crystal, space group, case, method, remark, result, expt.
Ba₂PuN₃, "Cmcm, No. 63", -, r2SCAN meta-GGA, -, nearest neighbours (Pu–N) 1.95 Å; nearest neighbours (Ba–N) 2.81 Å, -
Cu₂HfS₃, "P2₁/m, No. 11", "(100) surface, 12.1 Å slab", HSE06 hybrid DFT, -, calculated band gap 1.5 eV, -
Mg₂Zn₃Ga₂, "C2/m, No. 12", -, r2SCAN meta-GGA, -, "electrons per atom (filled shells, Zn 3d) 10; band centre from the Fermi level (filled shells, Zn 3d) -7.78 eV; electrons per atom (filled shells, Ga 4s) 1.5; band centre from the Fermi level (filled shells, Ga 4s) -6.81 eV; electrons per atom (filled shells, Ga 4p) 3.4; band centre from the Fermi level (filled shells, Ga 4p) -3.31 eV", -
K₂YAcSe₄, "P2/m, No. 10", -, r2SCAN+rVV10, -, nearest neighbours (Y–Se) 2.90 Å; nearest neighbours (Ac–Se) 3.08 Å; nearest neighbours (K–Se) 3.25 Å, -
HfO₂(100) [Pca2₁]/Sr₄As₂O(001) [I4/mmm] junction, -, -, r2SCAN+rVV10, -, work of separation 1.27 J/m²; shortest distance across 2.50 Å; interface dipole 1.49 eV, -
Hf₃Zr₃FeAl₂, "P-62m, No. 189", -, r2SCAN meta-GGA, -, resistivity times mean free path along worst axis 37.9 ×10⁻¹⁶ Ω m², -
CrFe₅Ga₂, "I4/mmm, No. 139", -, PBEsol+DMFT, -, largest lasting moment of a d shell in the paramagnet 1.983 μB; largest instantaneous moment of a d shell 2.416 μB, -
Rb₃SbBr₆, "Fm-3m, No. 225", pressure: 6 GPa, HSE06@PBE, -, calculated smallest direct gap 3.383 eV, -
huntite-type YGa₃(BO₃)₄, "R32, No. 155", -, r2SCAN meta-GGA, -, bulk modulus 196 GPa, -
BaAs₂O₆, "P-31m, No. 162", -, r2SCAN meta-GGA, -, shear modulus 58.7 GPa; Young's modulus 151 GPa; Poisson ratio 0.29; density 5.22 g/cm³; hydrostatic bulk modulus 115 GPa; universal anisotropy index 1.4, -
RbAl(NH₂)₄, "P4/n, No. 85", -, r2SCAN+rVV10, without LO-TO splitting, highest zone-center phonon 3553 cm-1, highest zone-centre phonon 3400 cm⁻¹ (infrared spectroscopy)
TlTmIn2Cl6, R-3, -, r2SCAN+rVV10, 4f levels left out, energy above hull 32 meV/atom; density 4.39 g/cm³; formation energy with spin-orbit coupling -1.692 eV/atom, -